Within DFT-r2SCAN, Cs2Ni3Sn5Bi2 [P6/mmm] is found to have a ρ_calc of 6.37 g/cc, an energy relative to competing phases of 47 meV per atom, a cohesive energy per atom of 3.26 eV/atom and a density of states at the Fermi level of 0.57 per eV per atom.
Ti3CN2 [I4/mmm] (on the lattice of Zr3CN2) was studied in optB88-vdW, where its electronic DOS in a window of about ±0.2 eV centered on the Fermi energy equals 0.472 states/eV per atom.
Within DFT-HSE06, a S substitutional on P in schreibersite (triiron phosphide) (12.5% S) is found to have a total spin magnetic moment of the cell of 64.4 μB and a maximum site-projected spin moment of 3.082 μB.
double perovskite Ca2ScOsO6 was studied in DFT-r2SCAN, where its ρ_calc equals 5.73 g/cc and its cohesive energy per atom equals 6.12 eV/atom.
Within DFT-r2SCAN, BiGaO3 [Pmc21] is found to have an average volume per atom of 12.9 Å³/atom.
BaMg2Ir2 [P4/mmm] was studied in DFT-PBEsol, where its ρ_calc equals 8.72 g/cc and its density of states at the Fermi level equals 0.77 per eV per atom.
SrRh6SiSb3 [P-6m2] was studied in r2SCAN with the coupling to phonons, where its Sommerfeld constant γ from r2SCAN equals 11.34 mJ/(mol K²).
PH4Cl [F-43m] was studied in r2SCAN+D4, where its ρ_calc equals 1.30 g/cc and its energy relative to competing phases equals 53 meV per atom.
ordered Sc0.5In0.5N [P-4m2] was studied in GW (G0W0@PBE), where its computed VBM–CBM gap equals 2.10 eV.
InOF (indium oxyfluoride) [R-3m] was studied in DFT-PBEsol (remark: without LO-TO splitting), where its highest Γ-point phonon frequency equals 477 cm^-1.
Within DFT-PBEsol, BaIn2Ga2 [I4/mmm] (wavelength: 300, thickness: 10) is found to have a lowest plasma energy Ep over electric-field directions of 2.93 eV, a spectral reflectance at 300 nm of 67 %, a plasmonic figure of merit −ε′/ε″ at 300 nm of 1.15, a CIELAB lightness of 84, an a* (+ red, − green) of -2 and a b* color value (+ yellow, − blue) of -2.
Ti6Ga2B [P-62m] was studied in DFT-r2SCAN, where its magnetic moment equals 0.00 Bohr magnetons per atom.
InW [Pm-3m] was studied in PW91, where its computed VBM–CBM gap equals 0.00 eV.
TiSiO4 (titanium orthosilicate) [Cmmm] was studied in DFT-r2SCAN, where its aggregate shear-wave velocity VS equals 6.151 km/s and its ΘD (elastic) equals 973.5 K.
Within PET-OMAD-S (machine-learned potential), NaCl-type barium oxide (at 1.5 GPa) is found to have a longitudinal wave velocity of the polycrystalline aggregate of 4.581 km/s, an aggregate shear-wave velocity VS of 2.512 km/s and a ΘD (elastic) of 304.7 K. In the lab, BaO (rock salt, Fm-3m) at ambient pressure shows a longitudinal speed of sound of 4.528 km/s (296 K, adiabatic, Hill average of single-crystal constants, ultrasonic pulse), a transverse speed of sound of 2.43 km/s (polycrystal) and a Debye temperature of 296.4 K (280 K, from elastic constants, Hill average of single-crystal constants).
Within a calculation of effective masses (r2SCAN on HSE06's structure, without spin-orbit coupling), Mg2Al2Se5 [P-3m1] (remark: or more) is found to have a largest principal effective mass of holes of 50 m₀.
Within DFT-r2SCAN, Li [Im-3m] (-4.5% biaxial strain in the (001) plane, other dimensions held) is found to have a basal-plane ρλ of 9.068 10⁻¹⁶ Ω m², an out-of-plane (c-axis) ρλ product of 9.123 10⁻¹⁶ Ω m², a strain-induced change in total energy of 7.623 meV per atom and a mean in-plane stress σ∥ (positive = tensile) of -1.438 GPa.
AgPtCl6 [R-3] was studied in r2SCAN+rVV10, where its largest local moment equals 0.26 μB, its magnetic polarization J equals 0.07 T, its abs(P(EF)) equals 87 % and its E(lowest non-FM order) − E(FM) equals 11 meV per magnetic atom.
Within PET-OMAD-S (machine-learned potential), CsBr2F [P4/mmm] (+1% biaxial strain in the (001) plane) is found to have an average volume per atom of 33.0 Å³/atom.
In2AlP2Sb [Imm2] (-1% uniaxial strain along [001]) was studied in WC, where its computed minimum direct band gap equals 0.271 eV.
Within DFT-HSE06, Bi3TeSe2F3 [Cm] is found to have a computed VBM–CBM gap of 1.65 eV.
LaPt2Sn [P63/mmc] was studied in DFT-PBE, where its magnetic moment equals 0.00 Bohr magnetons per atom.
Within DFT-PBE, 2H-silver indium oxide is found to have an average volume per atom of 15.6 Å³/atom. When AgInO2 (R-3m) is measured, the volume is 14.63 Å³/atom (diffraction).
Within SevenNet-l3i5+D3(BJ) (machine-learned potential), a nanosheet of ordered AlTe0.5Se0.5 [R3m] (3 layers) is found to have an energy of cleavage of 0.24 J m⁻².